ScAl2Ge [P4/mmm] was studied in r²SCAN, where its energy above the hull (EAH) equals 79 meV atom⁻¹, its cohesive energy equals 4.18 eV atom⁻¹, its N(E_F) equals 0.35 per eV per atom, its Sommerfeld constant without mass enhancement equals 3.32 mJ/(mol K²) and its D_calc equals 4.13 g/cm³.

KEuMo2O8 [P-1] was studied in r2SCAN, quasi-harmonic to first order, at constant pressure, with the electrons' part, if any, where its r2SCAN isobaric heat capacity at 300 K equals 234 J/(mol K).

Within PBEsol+DMFT, WVN [C2/m] is found to have a Sommerfeld coefficient of 5.121 mJ/(mol K²).

Within r2SCAN, quasi-harmonic to first order, at constant pressure, with the electrons' part, if any, Cu3Ge [I4/mmm] is found to have a r2SCAN isobaric heat capacity at 300 K of 100.4 J/(mol K).

FeBO3 [Pnma] was studied in r2SCAN+U, where its molar heat capacity at constant volume at 50 K equals 5.5 J/(mol K), its molar heat capacity at constant volume at 100 K equals 25.0 J/(mol K), its molar heat capacity at constant volume at 200 K equals 58.0 J/(mol K), its molar heat capacity at constant volume at 298 K equals 78.0 J/(mol K), its molar heat capacity at constant volume at 600 K equals 106.0 J/(mol K) and its molar heat capacity at constant volume at 1000 K equals 117.0 J/(mol K).

Within r2SCAN+rVV10, SrPtSb2 [P21/m] is found to have an energy above the hull (EAH) of 54 meV atom⁻¹, a cohesive energy of 4.25 eV atom⁻¹, a N(E_F) of 0.30 per eV per atom, a Sommerfeld constant without mass enhancement of 2.80 mJ/(mol K²), a D_calc of 8.22 g/cm³ and a formation energy with SOC of -0.818 eV atom⁻¹.

Ba2Sc2O5 [Ima2] was studied in r²SCAN, where its molar heat capacity at constant volume at 50 K equals 37.8 J/(mol K), its molar heat capacity at constant volume at 100 K equals 91.8 J/(mol K), its molar heat capacity at constant volume at 200 K equals 158.4 J/(mol K), its molar heat capacity at constant volume at 298 K equals 187.2 J/(mol K), its molar heat capacity at constant volume at 600 K equals 213.3 J/(mol K) and its molar heat capacity at constant volume at 1000 K equals 220.5 J/(mol K).

Within r2SCAN with the coupling to phonons, Nb3Mo [Fm-3m] (spin-orbit: if heavy) is found to have a Sommerfeld coefficient γ (r2SCAN, SOC-corrected where applicable) of 18.23 mJ/(mol K²). As measured, Nb0.75Mo0.25 (alloy, bcc, Im-3m) has a Sommerfeld coefficient of 4.52 mJ/(mol K²).

Within PBEsol+DMFT, BaRhCoP2 [I-4m2] is found to have a Sommerfeld coefficient of 16.000 mJ/(mol K²).

Within r²SCAN, ThRh2Ge2 [I4/mmm] is found to have an energy above the hull (EAH) of 23 meV atom⁻¹, a cohesive energy of 5.84 eV atom⁻¹, a N(E_F) of 0.64 per eV per atom, a Sommerfeld constant without mass enhancement of 7.60 mJ/(mol K²), a D_calc of 10.69 g/cm³ and a formation energy with SOC of -0.923 eV atom⁻¹.

Within r²SCAN, In-doped Au2Pb (In on 1/8 Pb sites) is found to have a volume change relative to the constituent elements of -2.36 %, an enthalpy of formation of -0.0676 eV/atom and an E(compound) − E(competing phases) of 0.0095 eV/atom.

K2PtCl4 [P4/mmm] was studied in PET-OMAD-S (machine-learned potential), where its lowest optical phonon frequency at Γ (imaginary shown as negative) equals 82.12 cm-1, its mean linear thermal expansivity at 300 K equals 43.44 ppm/°C, its linear thermal expansivity normal to the c-axis at 300 K equals 26.80 ppm/°C, its linear thermal expansion coefficient parallel to the c axis at 300 K equals 76.72 ppm/°C, its mean Gruneisen parameter ⟨γ⟩ (300 K) equals 1.290 and its heat capacity at constant pressure (300 K) equals 173.60 J/(mol K). When K2PtCl4 (P4/mmm) is measured, the heat capacity is 180.3 J/(mol K) (298.15 K, National Bureau of Standards selected thermochemical value).

CuWS4 [P2/c] (2 GPa) was studied in PBEsol+DMFT, where its Sommerfeld coefficient equals 8.124 mJ/(mol K²).

Within r²SCAN, Cu4Zn4Ga [I4/mmm] is found to have an energy above the hull (EAH) of 72 meV atom⁻¹, a cohesive energy of 2.75 eV atom⁻¹, a N(E_F) of 0.23 per eV per atom, a Sommerfeld constant without mass enhancement of 4.77 mJ/(mol K²) and a D_calc of 8.43 g/cm³.

Within PET-OMAD-S (machine-learned potential), InAlO3 [P63/mmc] is found to have an entropy (298.15 K) of 80.95 J/(mol K).

Hf2SeS2 [Immm] was studied in r²SCAN, where its energy above the hull (EAH) equals 97 meV atom⁻¹, its cohesive energy equals 5.82 eV atom⁻¹, its N(E_F) equals 0.40 per eV per atom, its Sommerfeld constant without mass enhancement equals 4.65 mJ/(mol K²), its D_calc equals 7.99 g/cm³ and its formation energy with SOC equals -1.585 eV atom⁻¹.

Ni8Pt6Al [P-1] was studied in r²SCAN, where its energy above the hull (EAH) equals 50 meV atom⁻¹, its cohesive energy equals 5.21 eV atom⁻¹, its N(E_F) equals 0.96 per eV per atom, its Sommerfeld constant without mass enhancement equals 33.8 mJ/(mol K²), its D_calc equals 14.43 g/cm³ and its formation energy with SOC equals -0.212 eV atom⁻¹.

FePd6Bi [Fm-3m] was studied in r²SCAN, where its energy above the hull (EAH) equals 41 meV atom⁻¹, its cohesive energy equals 4.10 eV atom⁻¹, its N(E_F) equals 0.18 per eV per atom, its Sommerfeld constant without mass enhancement equals 3.44 mJ/(mol K²), its D_calc equals 11.87 g/cm³ and its formation energy with SOC equals -0.126 eV atom⁻¹.

Within PBEsol+DMFT, Pt7Ni [Fm-3m] is found to have a Sommerfeld coefficient of 31.784 mJ/(mol K²).

NbWB [Cmcm] was studied in r²SCAN, where its energy above the hull (EAH) equals 18 meV atom⁻¹, its cohesive energy equals 7.42 eV atom⁻¹, its N(E_F) equals 0.30 per eV per atom, its Sommerfeld constant without mass enhancement equals 2.10 mJ/(mol K²), its D_calc equals 12.33 g/cm³ and its formation energy with SOC equals -0.548 eV atom⁻¹.

Within r²SCAN, HfTi7N8 [Fm-3m] is found to have an energy above the hull (EAH) of 19 meV atom⁻¹, a cohesive energy of 6.76 eV atom⁻¹, a N(E_F) of 0.43 per eV per atom, a Sommerfeld constant without mass enhancement of 16.2 mJ/(mol K²), a D_calc of 6.64 g/cm³ and a formation energy with SOC of -1.920 eV atom⁻¹.

Within r²SCAN, ScTaIr6 [P4/mmm] is found to have an energy above the hull (EAH) of 0.0 meV atom⁻¹, a cohesive energy of 7.56 eV atom⁻¹, a N(E_F) of 0.71 per eV per atom, a Sommerfeld constant without mass enhancement of 13.44 mJ/(mol K²), a D_calc of 19.18 g/cm³ and a formation energy with SOC of -0.717 eV atom⁻¹.

Within PBEsol+DMFT, Co7Pb [I4/mmm] is found to have a Sommerfeld coefficient of 106.56 mJ/(mol K²).

Within r2SCAN+rVV10, melt-quenched amorphous lanthanum hafnium oxide (Hf/(La+Hf) = 0.39) (remark: a learned potential made the glass) is found to have a lattice vibrational entropy at 300 K of 2.92 k_B per atom and a zero point energy E_ZP of 55.7 meV atom⁻¹.

CoNi7Si2 [I4/mmm] was studied in PBEsol+DMFT (remark: not the ground state), where its Sommerfeld coefficient equals 97.99 mJ/(mol K²).

Within r²SCAN, Ba6Sr5 [Immm] is found to have an energy above the hull (EAH) of 55 meV atom⁻¹, a cohesive energy of 1.89 eV atom⁻¹, a N(E_F) of 1.00 per eV per atom, a Sommerfeld constant without mass enhancement of 25.9 mJ/(mol K²) and a D_calc of 3.01 g/cm³.

Within r²SCAN, Pr2MgNi2 [P4/mbm] is found to have a molar heat capacity at constant volume at 50 K of 58.0 J/(mol K), a molar heat capacity at constant volume at 100 K of 97.5 J/(mol K), a molar heat capacity at constant volume at 200 K of 116.5 J/(mol K), a molar heat capacity at constant volume at 298 K of 121.0 J/(mol K), a molar heat capacity at constant volume at 600 K of 124.0 J/(mol K) and a molar heat capacity at constant volume at 1000 K of 124.5 J/(mol K).

Within PET-OMAD-S (machine-learned potential), PdCuAl2 [Fm-3m] is found to have a lowest optical phonon frequency at Γ (imaginary shown as negative) of 108.3 cm-1, a mean linear thermal expansivity at 300 K of 19.08 ppm/°C, a mean Gruneisen parameter ⟨γ⟩ (300 K) of 2.764, a heat capacity at constant pressure (300 K) of 96.68 J/(mol K) and an entropy (298.15 K) of 132.56 J/(mol K).

Within r²SCAN, Co12P7 [P-6] is found to have an energy above the hull (EAH) of 71 meV atom⁻¹, a cohesive energy of 4.63 eV atom⁻¹, a N(E_F) of 0.41 per eV per atom, a Sommerfeld constant without mass enhancement of 18.2 mJ/(mol K²) and a D_calc of 7.64 g/cm³.

Within r²SCAN, MgTa2Pt9 [P4/mmm] is found to have an energy above the hull (EAH) of 16 meV atom⁻¹, a cohesive energy of 6.48 eV atom⁻¹, a N(E_F) of 0.08 per eV per atom, a Sommerfeld constant without mass enhancement of 2.3 mJ/(mol K²), a D_calc of 19.1 g/cm³ and a formation energy with SOC of -0.730 eV atom⁻¹.

Within r²SCAN, Ti3Cu2Zn3 [Immm] is found to have an energy above the hull (EAH) of 34 meV atom⁻¹, a cohesive energy of 3.47 eV atom⁻¹, a N(E_F) of 0.55 per eV per atom, a Sommerfeld constant without mass enhancement of 10.40 mJ/(mol K²) and a D_calc of 6.77 g/cm³.

Within r2SCAN+rVV10, BaSb3 [C2/m] is found to have a S_vib at 50 K of 38.4 J/(mol K), a S_vib at 100 K of 88.0 J/(mol K), a S_vib at 200 K of 150.4 J/(mol K), a S_vib at 298 K of 189.2 J/(mol K), a S_vib at 600 K of 258.0 J/(mol K) and a S_vib at 1000 K of 308.8 J/(mol K).